Simulation summary

TaMnBe (space group Cmcm) by DFT-r2SCAN => crystal density 10.66 g/cm3, formation energy ΔE$_{cp}$ relative to the most competing phases 45 meV atom⁻¹, cohesive energy (E$_{coh}$) 5.14 eV per atom, DOS at the Fermi level 0.58 per eV per atom
Sr3NbN3 (space group Cmcm) by DFT-r2SCAN => crystal density 4.69 g/cm3, formation energy ΔE$_{cp}$ relative to the most competing phases 45 meV atom⁻¹, cohesive energy (E$_{coh}$) 4.80 eV per atom
γ''-Ni$_{3}$Nb by DFT-PBEsol => crystal density 9.391 g/cm3, mean nearest-neighbour (NN) spacing 2.539 angstrom, lattice constant a 3.590 angstrom, c lattice constant 7.381 angstrom, mean distance d$_{avg}$ of the 12 nearest atoms from the Ni site 2.562 angstrom [measured: a = 3.62, c = 7.41 Å (diffraction)]
tetragonal Sr$_{3}$Mn$_{2}$O$_{7}$ (strontium manganese oxide) (space group No. 139) by r2SCAN+U => crystal density 5.56 g/cm3, formation energy ΔE$_{cp}$ relative to the most competing phases 13 meV atom⁻¹
Ti2RuOs3Ge2 (space group Cmmm) by DFT-r2SCAN => crystal density 13.50 g/cm3, formation energy ΔE$_{cp}$ relative to the most competing phases 53 meV atom⁻¹, cohesive energy (E$_{coh}$) 6.43 eV per atom, DOS at the Fermi level 0.04 per eV per atom
monoclinic AgAu$_{3}$I$_{4}$ (silver gold iodide) (space group No. 12) by r2SCAN+rVV10 => crystal density 7.77 g/cm3, formation energy ΔE$_{cp}$ relative to the most competing phases 21 meV atom⁻¹, cohesive energy (E$_{coh}$) 2.63 eV per atom
monoclinic Y$_{3}$CaSi$_{4}$C$_{2}$ (space group No. 10) by DFT-r2SCAN => crystal density 3.84 g/cm3, formation energy ΔE$_{cp}$ relative to the most competing phases 88 meV atom⁻¹, cohesive energy (E$_{coh}$) 5.42 eV per atom, DOS at the Fermi level 0.36 per eV per atom
orthorhombic SrNiIr intermetallic (space group No. 74) by DFT-r2SCAN => crystal density 10.50 g/cm3, cohesive energy (E$_{coh}$) 4.71 eV per atom, DOS at the Fermi level 0.58 per eV per atom